DFT results

Calculations on Mo5Hf [#65] with DFT (r2SCAN) yield a convex hull distance ΔE_hull of 53 meV per atom, a crystal binding energy relative to isolated atoms of 5.78 eV per atom, a DOS at EF of 0.55 per eV per atom, a band value of the electronic specific heat coefficient of 7.80 mJ/(mol K²), a theoretical density of 11.15 g/cm³ and a formation energy per atom including spin-orbit coupling of -0.032 eV per atom.

With DFT (r2SCAN), we obtain for Cu2MnAlSe4 [I-4] a Cv(50 K) of 65.6 J/(mol K), a Cv(100 K) of 127.2 J/(mol K), a Cv(200 K) of 173.6 J/(mol K), a Cv(298 K) of 186.4 J/(mol K), a Cv(600 K) of 196.0 J/(mol K) and a Cv(1000 K) of 198.4 J/(mol K).

With PBEsol+DMFT, we obtain for V3InN [Cmcm] an electronic specific heat coefficient of 16.155 mJ/(mol K²).

With DFT (r2SCAN), we obtain for Ni9Mn2V [#123] a convex hull distance ΔE_hull of 9 meV per atom, a crystal binding energy relative to isolated atoms of 4.62 eV per atom, a DOS at EF of 0.53 per eV per atom, a band value of the electronic specific heat coefficient of 15.1 mJ/(mol K²) and a theoretical density of 8.59 g/cm³.

Calculations on La3Mg7Zn4 [C2/m] with DFT (r2SCAN) yield a convex hull distance ΔE_hull of 35 meV per atom, a crystal binding energy relative to isolated atoms of 2.33 eV per atom, a DOS at EF of 0.69 per eV per atom, a band value of the electronic specific heat coefficient of 22.7 mJ/(mol K²) and a theoretical density of 4.24 g/cm³.

Experiment gives NiLaO3 (R-3c) a Sommerfeld coefficient of 11.7 mJ/(mol K²) (on a single crystal). Calculations on rhombohedral perovskite NiLaO3 (-1.2% uniaxial deformation along [1-100]) with PBEsol+DMFT (remark: doubtful: the cells may differ in a second way, such as a distortion that only some of them made, so their differences needn't come from the stated change) yield an electronic specific heat coefficient of 9.410 mJ/(mol K²).

With DFT (r2SCAN), we obtain for MnNb2B2 [#127] a convex hull distance ΔE_hull of 45 meV per atom, a crystal binding energy relative to isolated atoms of 6.33 eV per atom, a DOS at EF of 0.60 per eV per atom, a band value of the electronic specific heat coefficient of 7.05 mJ/(mol K²) and a theoretical density of 7.57 g/cm³.

Calculations on AgTiF5 [C2/c] with DFT (r2SCAN) yield a Cv(50 K) of 49.0 J/(mol K), a Cv(100 K) of 86.8 J/(mol K), a Cv(200 K) of 128.1 J/(mol K), a Cv(298 K) of 147.7 J/(mol K), a Cv(600 K) of 166.6 J/(mol K) and a Cv(1000 K) of 171.5 J/(mol K).

Calculations on CuY2Ge4O12 [#2] with DFT (r2SCAN) yield a 50 K vibrational entropy of 25 J/(mol K), a 100 K vibrational entropy of 95 J/(mol K), a 200 K vibrational entropy of 243 J/(mol K), a 298 K vibrational entropy of 369 J/(mol K), a 600 K vibrational entropy of 646 J/(mol K) and a 1000 K vibrational entropy of 872 J/(mol K).

With r2SCAN+rVV10, we obtain for IrBr2Cl2 [#10] a convex hull distance ΔE_hull of 55 meV per atom, a crystal binding energy relative to isolated atoms of 3.09 eV per atom, a DOS at EF of 0.57 per eV per atom, a band value of the electronic specific heat coefficient of 6.70 mJ/(mol K²), a theoretical density of 5.76 g/cm³ and a formation energy per atom including spin-orbit coupling of -0.473 eV per atom.

With DFT (r2SCAN), we obtain for PtFe5 [#65] a convex hull distance ΔE_hull of 0.0 meV per atom, a crystal binding energy relative to isolated atoms of 4.99 eV per atom, a DOS at EF of 0.38 per eV per atom, a band value of the electronic specific heat coefficient of 5.34 mJ/(mol K²), a theoretical density of 10.47 g/cm³ and a formation energy per atom including spin-orbit coupling of -0.160 eV per atom.

With DFT (r2SCAN), we obtain for Al3CuLa3Ge2 [#189] a convex hull distance ΔE_hull of 66 meV per atom, a crystal binding energy relative to isolated atoms of 4.46 eV per atom, a DOS at EF of 0.48 per eV per atom, a band value of the electronic specific heat coefficient of 10.08 mJ/(mol K²) and a theoretical density of 5.75 g/cm³.

Calculations on IrTi3TaHf [#160] with PBEsol+DMFT yield an electronic specific heat coefficient of 20.094 mJ/(mol K²).

With r2SCAN, harmonic, at constant volume, we obtain for Zn3Rh2Ni [#164] a harmonic heat capacity CV at 298 K (r2SCAN) of 140.4 J/(mol K).

Calculations on HfVB4 [P6/mmm] with DFT (r2SCAN) yield a convex hull distance ΔE_hull of 41 meV per atom, a crystal binding energy relative to isolated atoms of 6.85 eV per atom, a DOS at EF of 0.30 per eV per atom, a band value of the electronic specific heat coefficient of 4.26 mJ/(mol K²), a theoretical density of 8.56 g/cm³ and a formation energy per atom including spin-orbit coupling of -0.881 eV per atom.

Calculations on a two-dimensional crystal of VZrHfS6 [#146] (number of layers: 1) with PBEsol+DMFT yield an electronic specific heat coefficient of 84.933 mJ/(mol K²).

Experiment gives PdNiGe (PbFCl type, P4/nmm) a density of 9.74 g/cm³ (X-ray density, X-ray diffraction). Calculations on PdNiGe [#189] with DFT (r2SCAN) yield a convex hull distance ΔE_hull of 42 meV per atom, a crystal binding energy relative to isolated atoms of 4.61 eV per atom, a DOS at EF of 0.26 per eV per atom, a band value of the electronic specific heat coefficient of 1.86 mJ/(mol K²) and a theoretical density of 9.84 g/cm³.

Calculations on CuBiSrSe3 [#11] with r2SCAN+rVV10 yield a Cv(50 K) of 72.6 J/(mol K), a Cv(100 K) of 120.0 J/(mol K), a Cv(200 K) of 141.0 J/(mol K), a Cv(298 K) of 145.8 J/(mol K), a Cv(600 K) of 148.8 J/(mol K) and a Cv(1000 K) of 149.4 J/(mol K).

Calculations on PtRhMg2 [#225] with DFT (r2SCAN) yield a convex hull distance ΔE_hull of 0.0 meV per atom, a crystal binding energy relative to isolated atoms of 4.37 eV per atom, a DOS at EF of 0.33 per eV per atom, a band value of the electronic specific heat coefficient of 3.16 mJ/(mol K²), a theoretical density of 9.61 g/cm³ and a formation energy per atom including spin-orbit coupling of -0.715 eV per atom.

With DFT (r2SCAN), we obtain for Ag2O5S [#12] a 50 K vibrational entropy of 29.6 J/(mol K), a 100 K vibrational entropy of 72.8 J/(mol K), a 200 K vibrational entropy of 140.8 J/(mol K), a 298 K vibrational entropy of 193.6 J/(mol K), a 600 K vibrational entropy of 308.0 J/(mol K) and a 1000 K vibrational entropy of 402.4 J/(mol K).

Calculations on OsZrP [#62] with DFT (r2SCAN) yield a convex hull distance ΔE_hull of 11 meV per atom, a crystal binding energy relative to isolated atoms of 6.76 eV per atom, a DOS at EF of 0.53 per eV per atom, a band value of the electronic specific heat coefficient of 3.75 mJ/(mol K²), a theoretical density of 11.25 g/cm³ and a formation energy per atom including spin-orbit coupling of -1.016 eV per atom.

In experiments on Fe2O3 (R-3c), the heat capacity is 103.9 J/(mol K) (298.15 K). Calculations on hematite (Fe2O3) with r2SCAN, quasi-harmonic to first order, at constant pressure, with the electrons' part, if any yield a heat capacity at constant pressure at 300 K (r2SCAN) of 98.5 J/(mol K).

In experiments on V2O5 (Pmmn), the heat capacity is 130 J/(mol K) (298 K). With DFT (r2SCAN), we obtain for ζ-V2O5 a Cv(50 K) of 16.8 J/(mol K), a Cv(100 K) of 49.7 J/(mol K), a Cv(200 K) of 98.0 J/(mol K), a Cv(298 K) of 124.6 J/(mol K), a Cv(600 K) of 156.8 J/(mol K) and a Cv(1000 K) of 167.3 J/(mol K).

Calculations on InAgMg [#187] with DFT (r2SCAN) yield a convex hull distance ΔE_hull of 54 meV per atom, a crystal binding energy relative to isolated atoms of 2.43 eV per atom, a DOS at EF of 0.28 per eV per atom, a band value of the electronic specific heat coefficient of 1.98 mJ/(mol K²) and a theoretical density of 6.57 g/cm³.